{"compound": "Mg4Pt2Ga3", "space_group": "C2/m, #12", "method": "HSE", "calculated band gap [eV]": 0.00}
{"compound": "ReAlSn", "space_group": "P4/nmm", "method": "DFT-LDA", "calculated band gap [eV]": 0.00}
{"compound": "CsRbAuCl", "space_group": "R3m", "method": "HSE", "calculated band gap [eV]": 3.32}
{"compound": "Hf3AuC2", "space_group": "P6_3/mmc, #194", "method": "r²SCAN", "calculated band gap [eV]": 0.00}
{"compound": "La2InGe2", "space_group": "P4/mbm, #127", "method": "r2SCAN+rVV10", "calculated band gap [eV]": 0.00}
{"compound": "Cr2NbWN4", "space_group": "P3m1", "system": "+1.6% biaxial strain in the (0001) plane, other dimensions held", "method": "AM05", "calculated band gap [eV]": 0.00}
{"compound": "zircon ScVO4", "method": "AM05+U", "calculated band gap [eV]": 2.96, "observed": "optical gap = 3.49 eV (77 K, lowest band of the luminescence excitation spectrum)"}
{"compound": "PtOF2", "space_group": "C2/m", "method": "r2SCAN+rVV10", "calculated band gap [eV]": 1.17}
{"compound": "Rb2CuVS4", "space_group": "Fddd, #70", "system": "using the r2SCAN-rVV10 relaxed structure", "method": "r2SCAN with its own U and V", "calculated band gap [eV]": 1.94}
{"compound": "BiTeI", "space_group": "P3m1, #156", "system": "using the r2SCAN-rVV10 relaxed structure", "method": "DD-r2SCANH", "remark": "without spin–orbit coupling, which may invert its bands", "calculated band gap [eV]": 1.84, "observed": "optical gap = 0.45 eV (295 K, indirect edge, includes energy of participating phonon, absorption edge)"}
{"compound": "Li2CaMgAl2N4", "space_group": "P-1, #2", "method": "DD-r2SCANH", "calculated band gap [eV]": 5.24}
{"compound": "Cs3CaPb2Cl9", "space_group": "P-3m1, #164", "method": "HSE", "calculated band gap [eV]": 4.24}
{"compound": "ScGe2BiTe5", "space_group": "P3m1", "system": "-3% biaxial strain in the (0001) plane", "method": "GW (G0W0@PBEsol)", "calculated band gap [eV]": 0.67}
{"compound": "Ti3Fe", "space_group": "Immm, #71", "method": "r²SCAN", "calculated band gap [eV]": 0.00}
{"compound": "Fe7Ga", "space_group": "I4/mmm", "system": "on the lattice of Fe7Sn", "method": "PBEsol+DMFT", "calculated band gap [eV]": 0.00}
{"compound": "C20H18N4O4", "space_group": "P-1, #2", "method": "HSE", "calculated band gap [eV]": 3.39}